Computed values

MgHgZn2Se4 (I-42m) by PBEsol => volume per atom 24.8 A^3/atom
Pb2ZnS3 (I4/mmm) by r2SCAN => volume per atom 24.4 A^3/atom
K2NaSbO4 (I-4) by PBEsol => volume per atom 18.3 A^3/atom
C10H8ClN3 (P-1) by SevenNet-l3i5+D3(BJ) (machine-learned potential) => volume per atom 9.8 A^3/atom; vs measured: volume = 10.36 Å³/atom (100 K, diffraction)